We ran HSE06 on triclinic LiAl(CO$_{3}$)$_{2}$·10H$_{2}$O in P$\bar{1}$, No. 2 and found that its calculated E$_{g}$ is 7.00 eV.

When calcium interstitial migration in aluminum nitride (2+ charge state) is calculated with RPA+ on r2SCAN's orbitals (remark: this method missed its lab check), the ΔE$_{m}$ for migration in the (0 0 1) plane is 0.77 eV.

When trigonal Sc$_{3}$MgGa$_{2}$ in P$\bar{3}$m1, No. 164 is calculated with r2SCAN, the average Bader charge of Sc is 1.28 e, the average Bader charge of Mg is 0.99 e and the average Bader charge of Ga is -2.41 e.

When BiSnTe2 in Cmcm is calculated with r2SCAN+rVV10, the small-sphere absorption in water over the 400–700 nm range is 10 μm²/μm³ and the small-sphere absorption in water over the 700–1350 nm range is 3.8 μm²/μm³.

When the (11$\bar{2}$0) face of rhombohedral BaSrPdAl in R3m, No. 160 (4.4 Å thick) is calculated with r2SCAN+D3(BJ) (remark: doubtful), the mean density of states in a window of roughly ±0.2 eV centred on E$_{F}$ is 0.750 states/eV per atom.

We ran r2SCAN+rVV10 on triclinic C$_{24}$H$_{16}$FeN$_{10}$Se$_{2}$ in P$\bar{1}$, No. 2 and found that its energy above hull (E$_{hull}$) is 263 meV atom⁻¹, its atomization energy per atom is 5.22 eV/atom and its theoretical density is 1.93 g/cc.

We ran HSE06 on monoclinic MgSb$_{4}$Se$_{7}$ in C2/m, No. 12 and found that its calculated E$_{g}$ is 0.73 eV.

When free holes in triclinic Y$_{2}$SiO$_{4}$(CO$_{3}$) in P$\bar{1}$, No. 2 is calculated with HSE06 + SOC (remark: The holes are so heavy that they may hop rather than move in bands, which the calculation assumes), the Seebeck coefficient at 900 K and a carrier concentration of 1e+18 cm⁻³ is 797 μV/K, the Seebeck coefficient at 900 K and a carrier concentration of 1e+19 cm⁻³ is 599 μV/K, the Seebeck coefficient at 900 K and a carrier concentration of 1e+20 cm⁻³ is 400 μV/K and the Seebeck coefficient at 900 K and a carrier concentration of 1e+21 cm⁻³ is 197 μV/K.

When triclinic Ru$_{4}$Al$_{3}$In$_{9}$ in P1, No. 1 is calculated with r2SCAN+D3(BJ)-ATM, the average volume per atom is 20.8 Å³/atom.

When rhombohedral Ca$_{2}$LaNiPt$_{8}$ in R$\bar{3}$m, No. 166 is calculated with r2SCAN, the magnitude of the Ni spin magnetic moment with spin-orbit coupling is 0.03 μB.

We ran r2SCAN + SOC on rhombohedral Ni$_{2}$IrPt$_{2}$ in R$\bar{3}$m, No. 166 and found that its magnetocrystalline anisotropy constant is 6.40 MJ/m³, its magnetocrystalline anisotropy energy is 0.90 meV per magnetic atom, its magnetocrystalline anisotropy field μ₀H_A is 30 T, its magnetic hardness parameter κ is 5.30, its theoretical maximum energy product is 57 kJ/m³ and its magnetic polarization J (spin only) is 0.54 T.

When tetragonal Mg$_{3}$NbPt$_{4}$ in P4/mmm, No. 123 is calculated with r2SCAN, the formation energy from the elements is -0.85 eV/atom.

We ran r2SCAN with HSE06 band edges on Cd on Hf's site in HfO2 in Pca21 (remark: further charges may be stable) and found that its zero-phonon line for electron capture in charge state -1 is 4.91 eV, its lattice reorganization energy λ (e⁻ capture, initial q = -1) is 1.04 eV, its mean phonon energy E$_{ph}$ for capture of an electron by the -1 charge state is 51 meV, its HR factor S, lower limit (e⁻ capture, charge state -1) is 20.6, its classical barrier height E$_{b}$ for radiationless electron capture at defect charge -1 is 3.60 eV and its luminescence peak if a centre of charge -1 captures an electron radiatively is 3.87 eV.

When VN (Fm-3m) is measured, the shear modulus is 159 GPa (isotropic average) and the Young's modulus is 380 GPa (cubic, 298 K). When VN (Fm-3m) is measured, the Poisson's ratio is 0.256 (film, VRH average of measured elastic constants). When VN (cubic, Fm-3m) is measured, the C11 is 530 GPa (epitaxial single-crystal film on MgO(001), 1.2 um thick, SAW velocity directional variation) and the C12 is 121 GPa (epitaxial single-crystal film on MgO(001), 1.2 um thick, SAW velocity directional variation). We ran optB88-vdW on rock-salt vanadium nitride and found that its G (polycrystalline average) is 158 GPa, its isotropic Young's modulus is 407 GPa, its aggregate Poisson's ratio is 0.289, its elastic tensor component C$_{11}$ is 620 GPa, its elastic tensor component C$_{12}$ is 171 GPa and its elastic tensor component C$_{13}$ is 171 GPa.

We ran HSE06 + SOC on free holes in half-Heusler ThRhSb and found that its (PF/τ)_max (300 K, abs(S) ≥ 100 μV/K) is 14 ×10¹⁰ W/(m K² s).

We ran r2SCAN + SOC on free holes in monoclinic In$_{2}$Se$_{2}$S in C2/m, No. 12 and found that its peak τ-scaled power factor σS²/τ at 300 K is 27 ×10¹⁰ W/(m K² s), its peak τ-scaled power factor σS²/τ at 600 K is 40 ×10¹⁰ W/(m K² s) and its peak τ-scaled power factor σS²/τ at 900 K is 48 ×10¹⁰ W/(m K² s).

When trigonal ZrTiCr$_{4}$ in P$\bar{3}$m1, No. 164 is calculated with r2SCAN, the magnetization M is 0.00 μB per atom.

We ran r2SCAN on terlinguaite (Hg$_{2}$OCl) and found that its stiffness coefficient c$_{46}$ is 5.4 GPa.

We ran r2SCAN on tetragonal La$_{2}$ScPd$_{4}$Ga$_{3}$ in P$\bar{4}$m2, No. 115 and found that its Sc quadrupolar coupling constant C$_{Q}$ (absolute value) is 16.6 MHz and its max. NQR freq. (Sc) is 3.56 MHz.

When monoclinic SrCaCoN$_{2}$ in C2/m, No. 12 is calculated with r2SCAN, the r2SCAN BTE mean free path Λ$_{50}$ at 50% thermal conductivity accumulation at 300 K is 33.6 nm and the Γ$_{4ph}$/Γ$_{total}$ of heat-carrying phonons at 300 K (r2SCAN, BTE) is 5.3 %.

When monoclinic K$_{3}$Bi$_{2}$V$_{3}$O$_{12}$ in C2/c, No. 15 is calculated with HSE06, the calculated E$_{g}$ is 4.15 eV.

When Ba2GdFeO6 in Fm-3m is calculated with r2SCAN+U, the average volume of barium atoms by Bader partitioning is 21.9 Å^3, the average volume of gadolinium atoms by Bader partitioning is 13.5 Å^3, the average volume of iron atoms by Bader partitioning is 6.3 Å^3 and the average volume of oxygen atoms by Bader partitioning is 12.8 Å^3.

When zinc tungsten indium oxide glass (Zn$_{0.74}$W$_{0.2}$In$_{0.06}$O$_{1.43}$) is calculated with r2SCAN+rVV10 (remark: a learned potential made the glass; this method failed its lab check; its conductivities tend to be low), the Allen-Feldman thermal conductivity at 100 K is 0.378 W/mK, the Allen-Feldman thermal conductivity at 150 K is 0.470 W/mK, the Allen-Feldman thermal conductivity at 200 K is 0.528 W/mK, the Allen-Feldman thermal conductivity at 250 K is 0.567 W/mK, the Allen-Feldman thermal conductivity at 400 K is 0.629 W/mK and the Allen-Feldman thermal conductivity at 500 K is 0.648 W/mK.

We ran r2SCAN on monoclinic NiIr$_{2}$Zn in Cm, No. 8 and found that its bare plasma frequency ω$_{pl}$ is 4.41 eV, its root-mean-square Fermi velocity is 3.98 ×10⁵ m/s, its interconnect figure of merit ρλ is 10.7 ×10⁻¹⁶ Ω m², its min. plasma freq. is 3.25 eV, its maximum Drude plasma frequency is 5.54 eV and its electrical resistivity times electron mean free path (ρ·λ) for transport along the best axis is 7.28 ×10⁻¹⁶ Ω m².

We ran r2SCAN on tetragonal RhAgSn$_{4}$ in I4/mcm, No. 140 and found that its density of states at the Fermi energy is 0.31 per eV per atom.

When monoclinic Zr$_{8}$ON$_{2}$ in C2/m, No. 12 is calculated with r2SCAN, the O-site V$_{zz}$ is -1.25 ×10²¹ V/m², the η$_{Q}$(O) is 0.41, the O quadrupolar coupling constant C$_{Q}$ (absolute value) is 0.775 MHz, the max. NQR freq. (O) is 0.225 MHz, the N-site V$_{zz}$ is 2.42 ×10²¹ V/m² and the η$_{Q}$(N) is 0.39.

We ran HSE06 on a magnesium vacancy in orthorhombic MgB$_{2}$C$_{2}$ in Cmce, No. 64 (8f lattice site located at 0, 0.22, 0.49) and found that its ε(0/1-) − E$_{v}$ is 0.06 eV, its E$_{c}$ − ε(0/1-) is 1.83 eV, its ε(1-/2-) − E$_{v}$ is 0.22 eV and its E$_{c}$ − ε(1-/2-) is 1.67 eV.

When orthorhombic CaSc$_{2}$Te$_{4}$ in Cmcm, No. 63 is calculated with r2SCAN+rVV10, the average Bader charge of Ca is 1.48 e, the average Bader charge of Sc is 1.70 e and the average Bader charge of Te is -1.22 e.

When La2O2(SO4) (C2/c) is measured, the Debye temperature is 360 K (powder, calorimetric, common value for Y, La and Eu compounds, +/-50 K, heat-pulse calorimetry). We ran LDA on La2O2(SO4) in C2/c and found that its longitudinal elastic wave velocity is 5.70 km s⁻¹, its v$_{T}$ is 2.83 km s⁻¹ and its θ$_{D}$ is 400 K.

When cubic CuSb$_{2}$S$_{4}$ in Fd$\bar{3}$m, No. 227 is calculated with r2SCAN, the average volume of copper atoms by Bader partitioning is 14.0 Å^3, the average volume of antimony atoms by Bader partitioning is 19.1 Å^3 and the average volume of sulfur atoms by Bader partitioning is 25.9 Å^3.

We ran r2SCAN+rVV10 on monoclinic Y$_{6}$Si$_{2}$SbTe$_{3}$ in C2/m, No. 12 and found that its interband imaginary permittivity ε″ at 0.5 eV is 0.48, its interband imaginary permittivity ε″ at 0.75 eV is 0.30, its interband imaginary permittivity ε″ at 1 eV is 1.4, its interband imaginary permittivity ε″ at 1.25 eV is 7.0, its interband imaginary permittivity ε″ at 1.5 eV is 12 and its interband imaginary permittivity ε″ at 2 eV is 10.

We ran r2SCAN on La2NiAg in P4/mmm and found that its calculated E$_{g}$ is 0.00 eV.